DFT results

r²SCAN predicts that a randomly mixed alloy of Y1.5La1.5Ru (space group Pnma) (remark: The cell didn't keep the structure that is given, since the atoms of one kind of site moved 0.26 Å together, so its values are those of a distorted form) has a ⟨Y–Ru⟩ bond length of 2.91 Å and a ⟨La–Ru⟩ bond length of 2.88 Å.
Measurements on BaMnF6 (BaGeF6 type, R-3m) find a density of 4.58 g/cm³ (X-ray density). r2SCAN+U predicts that BaMnF6 (space group R-3) has a G of 8.6 GPa, a Young's modulus (Y) of 23.1 GPa, a Poisson's coefficient ν of 0.34, a theoretical density of 4.33 g/cm^3, a K of 24.2 GPa and an A^U of 36.
r²SCAN gives the Ho-Co-Bi compound Ho5Co2Bi (space group I4/mcm) an electric field gradient Vzz at Co of 2.26 ×10²¹ V/m², an EFG asymmetry (Co) of 0.54, a magnitude of CQ(Co) of 23.0 MHz, a Co NQR frequency ν_NQR (highest line) of 4.77 MHz, an electric field gradient Vzz at Bi of -1.70 ×10²¹ V/m² and an EFG asymmetry (Bi) of 0.24.
r2SCAN+rVV10 gives Sr4Te3Se (space group P2/c) a formation energy of -2.11 eV atom⁻¹.
r²SCAN predicts that MgPb2Sn2Se5 (space group Imm2) has a lowest optical-branch frequency at the BZ center (negative for an imaginary mode) of -69.21 cm-1.
As measured, unstrained HfS2 (P-3m1) has a band gap of 1.96 eV. QSGW predicts that CdI2-type hafnium disulphide (-0.75% biaxial strain in the (0001) plane) has a theoretical E_gap of 2.20 eV.
r²SCAN predicts that CeCoSb2 (space group P4/nmm) has a NN Co–Sb separation of 2.56 Å, a dNN(Sb–Sb) of 3.10 Å and a NN Ce–Co separation of 3.17 Å.
r2SCAN+U predicts that LiVPO4 (space group Cmcm) has a per-axis rms displacement of Li atoms from equilibrium at 298 K of 0.120 Å, a per-axis rms displacement of V atoms from equilibrium at 298 K of 0.065 Å, a per-axis rms displacement of P atoms from equilibrium at 298 K of 0.061 Å and a per-axis rms displacement of O atoms from equilibrium at 298 K of 0.079 Å.
r²SCAN gives rubidium sodium mercury fluoride (Rb4NaHg3F12) (space group Im-3m) a m(Hg) of 0.12 μB.
r²SCAN gives copper cobalt palladium selenide (Cu2Co3PdSe8) (space group R3m) an electric field gradient Vzz at Co of -1.96 ×10²¹ V/m², an EFG asymmetry (Co) of 0.50, a magnitude of CQ(Co) of 19.9 MHz and a Co NQR frequency ν_NQR (highest line) of 4.15 MHz.
r2SCAN + spin-orbit coupling predicts that BiAsSe3 (space group P21/m) (remark: The undoped crystal's own electrons and holes change the coefficient by 10 μV/K or more up to 10¹⁹ per cm³ at 600 K and up to 10²⁰ at 900 K, and the second set's often at heavier doping and lower temperature too. Those values hang on the gap, and on giving electrons and holes the same relaxation time. r2SCAN usually makes a gap too narrow. HSE06 gives these bands a gap of 0.67 eV) has a Seebeck coefficient α at 300 K without doping of -234 uV/K and a Seebeck coefficient α at 600 K without doping of -37 uV/K.
rigid-ion Morse (force field) gives B3 zinc(II) oxide (+1.12% shear strain between [001] and [110]) an elastic strain energy of 0.315 meV atom⁻¹ and a shear component of the stress tensor of 0.794 GPa.
PBEsol gives RbCsAgAu3P2 (space group Cm) (remark: doubtful) a ⟨ε∞⟩ of 10.07 and a mean long-wavelength refractive index of 3.174.
r²SCAN predicts that the Ca-Ag compound Ca2Ag (space group Pnma) has a Ca 3d partial density of states at the Fermi level per eV per Ca atom of 0.55 and an Ag 4d partial density of states at the Fermi level per eV per Ag atom of 0.023.
dielectric-dependent PBE0 predicts that amorphous Al0.9Hf0.1O1.55 on Si (remark: a learned potential made the glass; this method failed its lab check) has a theoretical insulator band gap of 7.106 eV.
r²SCAN predicts that the Mg-Pt-Au compound Mg4PtAu2 (space group R-3m) has a CIELAB lightness L* of 85, an a* value of 0.00, a CIELAB b* (+ yellow, − blue) of -1 and a CIELAB chroma C* of 1.
When Pt3Zn (Pm-3m) is measured, the volume is 14.75 Å³/atom (diffraction). HSE06 gives the Pt-Zn compound Pt3Zn (space group P4/mmm) an average volume per atom of 14.7 Å3/atom.
r²SCAN gives rubidium thallium palladium oxide (Rb2Tl2PdO6) (space group C2/m) an avg. Bader vol. (Rb) of 24.2 Å3, an avg. Bader vol. (Tl) of 16.8 Å3, an avg. Bader vol. (Pd) of 11.2 Å3 and an avg. Bader vol. (O) of 14.4 Å3.
r²SCAN predicts that the La-Y-In-Al compound LaYInAl (space group F-43m) has a reflectance at 450 nm of 64 %, a reflectance at 550 nm of 61 %, a reflectance at 633 nm of 61 % and a reflectance at 650 nm of 61 %.
r²SCAN predicts that barium strontium aluminum silicide (BaSrAl2Si2) (space group P-3m1) has a Ba 5d partial density of states at the Fermi level per eV per Ba atom of 0.77, a Sr 4d partial density of states at the Fermi level per eV per Sr atom of 0.59, an Al 3p partial density of states at the Fermi level per eV per Al atom of 0.31 and a Si 3p partial density of states at the Fermi level per eV per Si atom of 0.15.
r2SCAN+rVV10 gives Bi2RuO5 (space group P21/c) a theoretical density of 9.73 g/cm^3, an energy above the lowest-energy combination of other phases of 50 meV atom⁻¹, an energy of cohesion of 4.51 eV atom⁻¹ and a density of states at the Fermi level of 0.20 per eV per atom.
r²SCAN predicts that lanthanum iridium platinum germanide (La2IrPt3Ge4) (space group P-4m2) has a formation energy of -0.98 eV atom⁻¹.
As measured, V3O5 (P2/c) at ambient pressure has an ordered moment of 1.28 μB (for V, 1.5 K, neutron powder diffraction). r²SCAN predicts that high-temperature trivanadium pentoxide (space group C2/c) (at 7.5 GPa) has a near-Fermi-level density of states (DOS, window half-width ≈ 0.4 eV) of 0.483 states/eV per atom, a DOS spin polarization near EF of 99.82 % and a maximum spin magnetic moment on a single atom of 1.726 μB.
When Nb3Au2 (I4/mmm) is measured, the volume is 17.34 Å³/atom (diffraction). HSE06 gives the Nb-Au compound Nb3Au2 (space group I4/mmm) an average volume per atom of 17.5 Å3/atom.